We ran WC on NaNCO in R3m (at 2 GPa) and found that its mean atomic volume is 13.5 Å³ per atom. As measured, NaNCO (R3m) at ambient pressure has a volume of 13.93 Å³/atom (diffraction).